{"compound": "Li3AuI4", "space_group": "Amm2, No. 38", "method": "vdW-DF3-opt1", "electron band mass [mₑ]": 0.23}
{"compound": "Sc11Pt4Ga9", "space_group": "Cmmm, No. 65", "method": "DFT-r2SCAN", "formation energy [eV per atom]": -0.90}
{"compound": "BN", "space_group": "F-43m, No. 216", "system": "migration of the ruthenium interstitial, zinc-blende, singly positive, unpaired electrons: 1", "method": "DFT-HSE06", "3D migration barrier [eV]": 2.35}
{"compound": "V8C2N", "space_group": "C2/m, No. 12", "method": "DFT-r2SCAN", "L*": 80, "CIELAB a* (+ red, − green)": 0.00, "CIE b*": 0.00, "CIELAB chroma": 0.00}
{"compound": "Sb2F7", "space_group": "P21/m", "system": "(101) surface, ending in F over 3 F, from the bulk band edges", "method": "DFT-HSE06", "surface electron affinity [eV]": 3.70}
{"compound": "PrMn2O5", "space_group": "Pbam, No. 55", "method": "r2SCAN+U", "volume per atom [Å3/atom]": 11.8, "experiment": "volume 11.64 Å³/atom (diffraction)"}
{"compound": "Na2MnRh2Se6", "space_group": "C2/m, No. 12", "method": "DFT-r2SCAN", "largest sphere-integrated spin magnetic moment [μ_B]": 3.31}
{"compound": "C5BCl2MnO5", "space_group": "Fdd2, No. 43", "method": "HSE06+D3", "computed Eg^dir [eV]": 5.107}
{"compound": "tetragonal LaVO4", "method": "DFT-HSE06", "formation energy [eV per atom]": -3.16}
{"compound": "WRh2Ir", "space_group": "Cmcm, No. 63", "method": "DFT-r2SCAN", "real part ε1 of the complex permittivity for 633 nm light": 20, "imaginary part of the dielectric constant at a wavelength of 633 nm": 41}
{"compound": "VAs", "space_group": "Cmcm", "method": "DFT-r2SCAN", "average Bader volume of V [Å^3]": 10.7, "average Bader volume of As [Å^3]": 18.9}
{"compound": "Ba3MgGa", "space_group": "Cmcm, No. 63", "method": "r2SCAN+rVV10", "400–700 nm absorption cross section per volume of a sphere in water in the small-particle limit [μm²/μm³]": 33, "700–1350 nm absorption cross section per volume of a sphere in water in the small-particle limit [μm²/μm³]": 7.2}
{"compound": "DyNiGe", "space_group": "Pnma, No. 62", "method": "DFT-r2SCAN", "relative increase in electrical resistivity with temperature at room temperature [% per K]": 0.35, "77 K resistivity [μΩ-cm]": 7.7, "resistivity of a 8 nm nanowire along the most favorable of the three axes at room temperature [μΩ-cm]": 42, "current-weighted carrier mean free path ℓ (300 K) [nm]": 4.4, "Drude relaxation time at room temperature [fs]": 8.8, "carrier thermal conductivity at room temperature according to the Wiedemann–Franz law [W m⁻¹ K⁻¹]": 17}
{"compound": "C8H12CaN2O8", "space_group": "P2_1/c, No. 14", "method": "r2SCAN+rVV10 shifted to the HSE06 gap", "n(0)": 1.64, "electronic dielectric constant": 2.69, "index of refraction at 589 nm": 1.66, "double refraction at long wavelengths": 0.103, "birefringence (λ = 589 nm)": 0.106, "reciprocal dispersive power": 51}
{"compound": "Au3Ag4Sn2", "space_group": "C2/m, No. 12", "method": "PET-OMAD-S (machine-learned potential)", "remark": "without LO-TO splitting", "highest optical phonon frequency at Γ [cm-1]": 137}
{"compound": "GeSiCSn", "space_group": "Pmm2, No. 25", "method": "MN15-L", "computed energy band gap [eV]": 0.00}
{"compound": "Bi2ZnSe4", "space_group": "C2/m", "method": "r2SCAN shifted to the HSE06 gap + spin-orbit coupling", "computed onset–gap separation (E_onset − E_gap) [eV]": 0.14, "photon energy at which the direct absorption coefficient reaches 10 μm⁻¹ [eV]": 1.65, "direct contribution to the absorption coefficient at 589 nm [per μm]": 35, "limiting efficiency of a 0.5-micrometre-thick solar cell based on the direct absorption spectrum [%]": 28.5}
{"compound": "Co2Si3", "space_group": "P-3m1", "method": "DFT-r2SCAN", "remark": "metallic, and in good metals electrons carry most of the heat", "carrier thermal conductivity at room temperature according to the Wiedemann–Franz law [W m⁻¹ K⁻¹]": 29, "B/G": 1.97, "vl [km/s]": 7.79, "shear wave velocity [km/s]": 4.28, "mean sound velocity vm [km/s]": 4.77, "ΘD [K]": 629, "minimum lattice thermal conductivity [W m⁻¹ K⁻¹]": 1.8}
{"compound": "Sc2SnGeSb2Te8", "space_group": "Pm", "method": "sX-LDA", "computed energy band gap [eV]": 0.55}
{"compound": "Eu2GeB2O8", "space_group": "Pbcn, No. 60", "system": "(001)-oriented surface, outermost layer B, subsurface a half-occupied layer of Ge, 2 O and O, from the bulk band edges", "method": "DFT-HSE06", "surface electron affinity [eV]": 5.78}
{"compound": "Zn6InGa2", "space_group": "P4/mmm, No. 123", "method": "DFT-r2SCAN", "Im ε_inter at ħω = 0.5 eV": 166, "Im ε_inter at ħω = 0.75 eV": 91, "Im ε_inter at ħω = 1 eV": 74, "Im ε_inter at ħω = 1.25 eV": 49, "Im ε_inter at ħω = 1.5 eV": 31, "Im ε_inter at ħω = 2 eV": 21}
{"compound": "strontium zirconate (001) (Pnma) covered by SrBiO3(010) (P2_1/c)", "method": "r2SCAN+rVV10", "ideal work of separation (W_sep) [J/m^2]": 2.33, "d_min (film–substrate) [Å]": 2.07, "potential step due to the interface dipole [eV]": 0.215}
{"compound": "Zr4Co7Si6", "space_group": "Im-3m", "method": "DFT-r2SCAN", "bulk modulus K [GPa]": 189}
{"compound": "Rb3AgI4", "space_group": "Cmmm, No. 65", "method": "DFT-PBEsol", "formation energy [eV per atom]": -1.25}
{"compound": "Ti2VMo2", "space_group": "I4/mmm, No. 139", "method": "r2SCAN+rVV10", "mass density [g/cc]": 7.28, "energy relative to competing phases [meV per atom]": 75, "cohesive energy per atom [eV per atom]": 5.38, "N(EF) [per eV per atom]": 1.19}
{"compound": "SrPdAs2", "space_group": "Cmcm, No. 63", "method": "DFT-r2SCAN", "formation energy [eV per atom]": -0.87}
{"compound": "HfRhAs", "space_group": "Pnma, No. 62", "method": "DFT-r2SCAN", "bulk modulus K [GPa]": 196}
{"compound": "Ni3Mo2O8(SeO3)", "space_group": "P-1, No. 2", "method": "r2SCAN+U", "bulk modulus K [GPa]": 124}
{"compound": "AuO", "space_group": "I41/a", "method": "DFT-HSE06", "computed Eg^dir [eV]": 1.485}
{"compound": "double perovskite Cs2NaYCl6", "method": "r2SCAN+rVV10", "average Cs Bader charge [e]": 0.88, "average Na Bader charge [e]": 0.88, "average Y Bader charge [e]": 2.17, "average Cl Bader charge [e]": -0.80}
{"compound": "YV6Sn6", "space_group": "P6/mmm, No. 191", "system": "Ga(Sn) defect (6-fold site), 1 of 18 replaced", "method": "DFT-r2SCAN", "substitutional energy [eV]": -0.14}
{"compound": "SrAu2Zn4", "space_group": "P4_2/mnm, No. 136", "method": "DFT-r2SCAN", "ρλ figure of merit along the worst transport axis [×10⁻¹⁶ Ω m²]": 15.2}